How well do first-principles methods describe jacobsite (MnFe2O4)?

Lattice constant a: expt.: 8.511 Å (spinel); 8.52 Å (spinel, 298 K); 8.457 Å (spinel); 8.474 Å (spinel, synthetic) | calculated: r2SCAN+rVV10 8.434 Å; PBE0 8.508 Å; r2SCANh 8.478 Å; revPBE 8.529 Å; r2SCAN0 8.482 Å; HSEsol 8.431 Å; PBE 8.448 Å; vdW-DF3-opt2 8.369 Å; PBEsol 8.313 Å; rev-vdW-DF2 8.388 Å; LAK 8.56 Å; r2SCAN 8.459 Å; HSE06 8.508 Å; optB88-vdW 8.417 Å
Bulk modulus: expt.: 185 GPa (spinel) | calculated: HSE06 175 GPa; optB86b-vdW 160 GPa; optB88-vdW 158 GPa; PET-OMat, Reuss's bound at 300 K, on a structure that the potential relaxed and DFT didn't 147 GPa; PBE0 176 GPa; BEEF-vdW 143 GPa; r2SCAN0 188 GPa; PBE 152 GPa; vdW-DF-cx 161 GPa; r2SCAN+U, Reuss's bound at 300 K 166 GPa; r2SCANh 179 GPa; revPBE 142 GPa; r2SCAN 171 GPa; HSEsol 185 GPa
Curie-Weiss temperature: expt.: 580 K (spinel, polycrystal, magnetic susceptibility) | calculated: r2SCAN -1000 K
Heat capacity at 300 K: expt.: 149.22 J/(mol K) (heat capacity, 298 K); 149.6 J/(mol K) (heat capacity, 300 K) | calculated: r2SCAN+U 138.6 J/(K mol MnFe2O4); r2SCAN+U+rVV10, quasi-harmonic to first order, at constant pressure, with the electrons' part, if any 137.9 J/(K mol MnFe2O4); r2SCAN+U, quasi-harmonic to first order, at constant pressure, with the electrons' part, if any 138.6 J/(K mol MnFe2O4)
Volume: expt.: 10.96 Å³/atom (diffraction) | calculated: HSE06 11 Å³/atom; PBE 10.77 Å³/atom; PBEsol 10.26 Å³/atom; RPBE 11.19 Å³/atom; optB88-vdW 10.65 Å³/atom; r2SCAN+U+rVV10 11 Å³/atom; r2SCAN+U, at 300 K with vibrations 11.2 Å³/atom; MACE-MPA-0 (machine-learned potential) 11.81 Å³/atom; PBE0 11 Å³/atom; revPBE 11.08 Å³/atom; r2SCANh 10.88 Å³/atom; r2SCAN0 10.9 Å³/atom; r2SCAN 10.81 Å³/atom; vdW-DF2 11.35 Å³/atom